Computed values

With DFT-PBEsol, we obtain for SnGe (Imm2) a volume of 28.5 Å³/atom.
Calculations on BaSe2Te (C222) with r2SCAN+rVV10 yield a volume of 35.5 Å³/atom.
With DFT (LDA), we obtain for BiO8SbSc2 (Cmmm) a volume of 11.9 Å³/atom.
With DFT-PBEsol, we obtain for AgClF5SnTl (P1) a volume of 20.5 Å³/atom.
With DFT-r2SCAN, we obtain for hafnium dodecaboride (Fm-3m) a volume of 7.7 Å³/atom.
With r2SCAN+rVV10, we obtain for C32H28N2S4 (P-1) a volume of 10.1 Å³/atom.
Calculations on ZrSnF6 (Fm-3m) with DFT-r2SCAN yield a volume of 21.5 Å³/atom. When ZrSnF6 (P2/c) is measured, the volume is 13.83 Å³/atom (295 K, diffraction).
Calculations on In3GaN2As2 (Cmm2) with DFT-r2SCAN yield a volume of 20.0 Å³/atom.
Calculations on Co3Mn7O11 (P21) with r2SCAN+U yield a volume of 12.1 Å³/atom.
Calculations on Fe3Sn7 (Im-3m) with DFT-r2SCAN yield a volume of 21.0 Å³/atom.
Calculations on Co3CuNi4 (P4/mmm) with DFT-PBEsol yield a volume of 10.5 Å³/atom.
With DFT-r2SCAN, we obtain for ScRh2PtB (P4/mmm) a volume of 14.1 Å³/atom.
Calculations on C16H8Br6IS12 (P-1) with r2SCAN+rVV10 yield a volume of 16.9 Å³/atom. Experiment gives it a volume of 17.43 Å³/atom (293 K, diffraction).
With DFT-HSE06, we obtain for Li2Mg3O6Zr (C2/m) a volume of 9.7 Å³/atom.
With r2SCAN+rVV10, we obtain for GeRbS3Y (P21/m) a volume of 27.6 Å³/atom.
Calculations on C8Hf12Sb8Te (R3m) with DFT-r2SCAN yield a volume of 20.9 Å³/atom.